First-principles data

| formula | symmetry | functional | cell volume per atom [A^3/atom] | experiment |
|---|---|---|---|---|
| FLi | - | PET-OMAD-S (machine-learned potential) | 8.0 | volume = 8.17 Å³/atom (diffraction) |
| dolomite-type B2O6SnSr | - | PET-OMAD-S (machine-learned potential) | 11.9 | volume = 11.82 Å³/atom (diffraction) |
| C2O2Rb | #12 | DFT (r2SCAN) | 16.4 | - |
| H11Na2Ta3W6 | #44 | DFT (r2SCAN) | 10.4 | - |
| GeNbSiTi | #35 | PET-OMAD-S (machine-learned potential) | 15.5 | - |
| Al2GaN3 | #119 | PET-OMAD-S (machine-learned potential) | 10.8 | - |
| CsF7W | #160 | DFT-PBE | 28.2 | - |
| MoNW | #160 | DFT-PBE | 12.2 | - |